First-principles data

Calculations on WCrB2 (Amm2) with r²SCAN yield a unit cell dimension a of 3.001 Å, a lattice parameter b of 3.055 Å, a cell parameter along the c axis of 8.157 Å, a crystal density of 11.43 g/cm3 and a mean nearest-neighbour distance of 2.027 Å.
When GeS2 (P42/nmc) is measured, a = 3.469, c = 10.975 Å (powder, Rietveld refinement). When GeS2 (orthorhombic, Fdd2) is measured, the density is 2.94 g/cm³ (single crystal). With r2SCAN+D3(BJ), we obtain for GeS2 (P42/nmc) a unit cell dimension a of 3.472 Å, a cell parameter along the c axis of 10.99 Å, a crystal density of 3.429 g/cm3, a mean nearest-neighbour distance of 2.233 Å, a shortest S–X distance (X in the first shell) of 2.233 Å and a largest S–ligand distance in the first coordination shell of 2.233 Å.
With PBEsol, we obtain for MoWCr4 (Pmma) a unit cell dimension a of 4.757 Å, a lattice parameter b of 4.757 Å, a cell parameter along the c axis of 6.735 Å, a crystal density of 10.63 g/cm3 and a mean nearest-neighbour distance of 2.513 Å.
Calculations on a tellurium dopant on a molybdenum site (Te_Mo) in MoO3-II (No. 11) (site fraction 1/8) with r2SCAN+rVV10 yield a unit cell dimension a of 3.845 Å, a lattice parameter b of 3.716 Å, a cell parameter along the c axis of 7.068 Å, an average distance from the impurity site to the 4 nearest atoms of 1.893 Å and a change in average atomic volume of -0.779 %.
With r2SCAN+rVV10, we obtain for Ti6SiC2F6 (P-31m) a unit cell dimension a of 5.512 Å, a cell parameter along the c axis of 6.881 Å, a crystal density of 4.158 g/cm3 and a mean nearest-neighbour distance of 2.067 Å.
In the lab, Cd4As2Br3 (Pa-3) shows a = 12.625 Å (150 K, diffraction). Calculations on Cd4As2Br3 (No. 205) with RPBE yield a unit cell dimension a of 13.231 Å.
Calculations on CaZrIr2 (No. 123) ((001)-plane biaxial strain: -1.5%) with r²SCAN yield a unit cell dimension a of 3.192 Å, a cell parameter along the c axis of 7.256 Å, a crystal density of 11.59 g/cm3, a mean nearest-neighbour distance of 2.830 Å, a shortest Ca–X distance (X in the first shell) of 3.042 Å and a largest Ca–ligand distance in the first coordination shell of 3.628 Å.
In the lab, Tl3AsSe3 (R3m) shows a = 9.87, c = 7.094 Å (single crystal). Calculations on Tl3AsSe3 (R3m) with vdW-DF-cx yield a unit cell dimension a of 9.828 Å and a cell parameter along the c axis of 7.053 Å.
With r²SCAN, we obtain for PbHgSSe (No. 156) a unit cell dimension a of 4.290 Å and a cell parameter along the c axis of 7.176 Å.
With r²SCAN, we obtain for a titanium dopant on a zirconium site (Ti_Zr) in Zr2Rh2Au (No. 127) (site fraction 1/12) a unit cell dimension a of 7.394 Å, a cell parameter along the c axis of 3.245 Å, an average distance from the impurity site to the 6 nearest atoms of 2.623 Å and a change in average atomic volume of -1.037 %.
With PBEsol, we obtain for Fe7Ni3 (C2/m) (+1% uniaxial strain along [001]) a unit cell dimension a of 12.88 Å, a lattice parameter b of 3.406 Å, a cell parameter along the c axis of 5.047 Å, a crystal density of 8.665 g/cm3, a mean nearest-neighbour distance of 2.443 Å and a shortest Ni–X distance (X in the first shell) of 2.443 Å.
Experimentally, Cs2Sb (Pnma) has a = 15.985, b = 6.319, c = 10.995 Å (diffraction, on the paper's own axes). Calculations on Cs2Sb (Pnma) with r²SCAN yield a unit cell dimension a of 16.409 Å, a lattice parameter b of 6.455 Å and a cell parameter along the c axis of 11.231 Å.
Calculations on ordered NiAl0.5In0.5 (No. 51) with r²SCAN yield a unit cell dimension a of 8.738 Å, a lattice parameter b of 4.154 Å, a cell parameter along the c axis of 10.20 Å, a crystal density of 6.976 g/cm3, a mean nearest-neighbour distance of 2.469 Å and a shortest Al–X distance (X in the first shell) of 2.397 Å.
With r2SCAN+D3(BJ), we obtain for VPt3Se6Te2 (No. 156) a unit cell dimension a of 3.780 Å, a cell parameter along the c axis of 21.09 Å, a crystal density of 8.685 g/cm3, a mean nearest-neighbour distance of 2.564 Å, a shortest Te–X distance (X in the first shell) of 2.644 Å and a largest Te–ligand distance in the first coordination shell of 2.651 Å.
Calculations on Rh8Ge (No. 139) with r²SCAN yield a unit cell dimension a of 8.061 Å, a cell parameter along the c axis of 3.817 Å, a crystal density of 11.99 g/cm3, a mean nearest-neighbour distance of 2.685 Å, a shortest Ge–X distance (X in the first shell) of 2.684 Å and a largest Ge–ligand distance in the first coordination shell of 2.694 Å.
Calculations on HfPdZn2 (No. 216) with r²SCAN yield a unit cell dimension a of 6.315 Å, a crystal density of 10.96 g/cm3, a mean nearest-neighbour distance of 2.735 Å and a smallest interatomic separation of 2.735 Å.
With r²SCAN, we obtain for ZrWC (No. 189) a unit cell dimension a of 6.548 Å, a cell parameter along the c axis of 3.257 Å, a crystal density of 11.82 g/cm3 and a mean nearest-neighbour distance of 2.431 Å.
With r²SCAN, we obtain for a 2D form of HgI2 a unit cell dimension a of 8.944 Å and a thickness between the outermost atoms of 6.609 Å.
Calculations on a cobalt dopant on an aluminum site (Co_Al) in B20 PtAl (No. 198) (site fraction 1/16) with r²SCAN yield a unit cell dimension a of 4.877 Å, an average distance from the impurity site to the 7 nearest atoms of 2.649 Å and a change in average atomic volume of -0.061 %.
In the lab, Mg2Si (Fm-3m) at ambient pressure shows a density of 2 g/cm³ (293 K, approximate value). In the lab, Mg2Si (cubic, Fm-3m) at ambient pressure shows a = 6.403 Å. Calculations on Mg2Si (No. 225) (P = 6 GPa) with r²SCAN yield a unit cell dimension a of 6.150 Å, a crystal density of 2.190 g/cm3, a mean nearest-neighbour distance of 2.663 Å, a shortest Si–X distance (X in the first shell) of 2.663 Å, a largest Si–ligand distance in the first coordination shell of 2.663 Å and a volumetric strain of -8.214 %.
Experimentally, HfC (Fm-3m) has a = 4.644 Å (NaCl type). Calculations on rock-salt HfC (No. 225) with PBEsol yield a unit cell dimension a of 4.613 Å.
Calculations on Co4Fe3Ni (No. 115) (P = 3 GPa) with PBEsol yield a unit cell dimension a of 3.436 Å, a cell parameter along the c axis of 7.155 Å, a crystal density of 9.084 g/cm3, a mean nearest-neighbour distance of 2.429 Å, a shortest Co–X distance (X in the first shell) of 2.429 Å and a largest Co–ligand distance in the first coordination shell of 2.515 Å.
With r²SCAN, we obtain for ordered Fe2Si1.5Ge1.5 (No. 21) (+0.75% uniaxial deformation along [001]) a unit cell dimension a of 7.591 Å, a lattice parameter b of 7.626 Å, a cell parameter along the c axis of 8.698 Å, a crystal density of 6.932 g/cm3, a mean nearest-neighbour distance of 2.258 Å and a shortest Fe–X distance (X in the first shell) of 2.234 Å.
With r²SCAN, we obtain for a tungsten dopant on a titanium site (W_Ti) in anti-rutile Ti2N (site fraction 1/16) a unit cell dimension a of 4.932 Å, a cell parameter along the c axis of 3.020 Å, an average distance from the impurity site to the 3 nearest atoms of 2.091 Å and a change in average atomic volume of -0.220 %.
In experiments on unstrained BiSe (P-3m1), a = 5.99 Å (298 K). In experiments on unstrained BiSe (nevskite, P-3m1), the density is 8.31 g/cm³ (from X-ray cell). Calculations on nevskite (BiSe) (P-3m1) (-1.5% uniaxial strain along [1-100]) with r2SCAN+D3(BJ) yield a unit cell dimension a of 4.172 Å, a cell parameter along the c axis of 23.53 Å, a crystal density of 8.008 g/cm3, a mean nearest-neighbour distance of 2.911 Å, a shortest Se–X distance (X in the first shell) of 2.843 Å and a largest Se–ligand distance in the first coordination shell of 3.092 Å.
Measurements on Hf3Ge2 (P4/mbm) find a = 7.06, c = 3.72 Å (U3Si2 type). Calculations on Hf3Ge2 (P4/mbm) with r²SCAN yield a unit cell dimension a of 7.115 Å and a cell parameter along the c axis of 3.703 Å.
Calculations on CuSeO3 (P-1) with r2SCAN+D3(BJ) (remark: not the ground state; doubtful) yield a unit cell dimension a of 3.868 Å.
With r²SCAN, we obtain for ScIn2SiS2 (No. 15) (P = 1 GPa) a unit cell dimension a of 6.689 Å, a lattice parameter b of 12.79 Å, a cell parameter along the c axis of 6.502 Å, a crystal density of 4.690 g/cm3 and a mean nearest-neighbour distance of 2.650 Å.
With PBEsol, we obtain for ordered In0.5Ga0.5Sb (No. 65) a unit cell dimension a of 6.732 Å, a lattice parameter b of 15.17 Å, a cell parameter along the c axis of 3.812 Å, a crystal density of 7.305 g/cm3 and a mean nearest-neighbour distance of 3.124 Å.
Calculations on HfNi2Al5 (No. 139) ((001)-plane biaxial strain: -1.5%) with r²SCAN yield a unit cell dimension a of 3.919 Å, a cell parameter along the c axis of 14.56 Å, a crystal density of 6.397 g/cm3, a mean nearest-neighbour distance of 2.490 Å, a shortest Ni–X distance (X in the first shell) of 2.396 Å and a largest Ni–ligand distance in the first coordination shell of 2.782 Å.
Measurements on Pb5Ge3O11 (P3) find a = 10.19, c = 10.624 Å (diffraction). With vdW-DF3-opt2, we obtain for Pb5Ge3O11 (No. 143) a unit cell dimension a of 10.270 Å and a cell parameter along the c axis of 10.737 Å.
Calculations on a fluorine dopant on an oxygen site (F_O) (site 3 of 3) in Sc6O5 (No. 12) (site fraction 1/15) with r²SCAN yield a unit cell dimension a of 5.485 Å, a lattice parameter b of 9.513 Å, a cell parameter along the c axis of 5.452 Å, an average distance from the impurity site to the 6 nearest atoms of 2.350 Å and a change in average atomic volume of 0.963 %.